* tetragonal Ga4Eu (I4/mmm, no. 139): DFT (r2SCAN) D_calc 7.09 g cm⁻³, energy above the lowest-energy combination of other phases -41 meV/atom, energy of cohesion 3.21 eV/atom, density of states at the Fermi level 0.27 per eV per atom
* LiNbO3-type SnMnO3, start: HSE06: DFT (HSE06) Eg (HSE06 starting point for G₀W₀) 2.03 eV
* orthorhombic PdLi (Cmmm, no. 65): DFT (r2SCAN) cell volume per atom 14 Å3/atom [experimental value: PdLi (P-6m2): volume = 13.76 Å³/atom (diffraction)]
* cubic NaSbF6 (Fm-3m, no. 225): DFT (r2SCAN) calculated band-gap energy 6.3 eV
* tetragonal CrLiGeO4 (P-4m2, no. 115): r2SCAN+U cell volume per atom 10 Å3/atom
* orthorhombic TlBr (Cmcm, no. 63): r2SCAN+rVV10 net spin moment 0.0 μB per atom
* Ti2CO (R-3m): DFT (PBEsol) E_f -1.9 eV/atom
* monoclinic Ag3RbTe2 (C2/m, no. 12): hybrid DFT (HSE06) calculated band-gap energy 1.0 eV
* tetragonal Tl5Se3 (I4/mcm, no. 140): DFT (r2SCAN) D_calc 9.11 g cm⁻³, energy above the lowest-energy combination of other phases 26 meV/atom, energy of cohesion 2.66 eV/atom, density of states at the Fermi level 0.28 per eV per atom [experimental value: Tl5Se3 (Cr5B3 type, P4/n): density = 9.26 g/cm³ (diffraction)]
* trigonal Cu2NiCo2 (P3m1, no. 156), Li_Cu center (site 4 of 4), with 25% lithium: DFT (PBEsol) (remark: doubtful) average DOS within approximately ±0.4 eV of the Fermi level 0.843 states/eV per atom, spin polarization near the Fermi level -54.70 %, net spin magnetisation per cell 7.626 μB
* tetragonal PdCs2F4 (I4/mmm, no. 139): r2SCAN+rVV10 D_calc 4.48 g cm⁻³, energy of cohesion 3.76 eV/atom
* hexagonal Be2NbHfB2 (P63/mmc, no. 194): DFT (r2SCAN) cell volume per atom 11 Å3/atom
* MnO2 (P2/m): r2SCAN+U highest magnetic moment on any atom 2.71 μB, μ_0M_s 0.76 T, energy advantage of parallel spin alignment over the best alternative arrangement -12.5 meV per magnetic atom [experimental value: MnO2 (rutile, P42/mnm): ordered moment = 2.34 μB (for Mn, neutron scattering)]
* orthorhombic MgSrHF3 (Cmc21, no. 36): hybrid DFT (HSE06) cell volume per atom 13 Å3/atom
* TiTaCSi (R3m): DFT (PBEsol) average DOS within approximately ±0.2 eV of the Fermi level 0.582 states/eV per atom, mean Fermi velocity ⟨vF⟩ 4.456 10⁵ m/s
* tetragonal PdBaF4 (I4/mcm, no. 140), temperature: 300: Boltzmann equation in r2SCAN directionally averaged lattice contribution to the thermal conductivity at room temperature (DFT, r2SCAN) 2.64 W/mK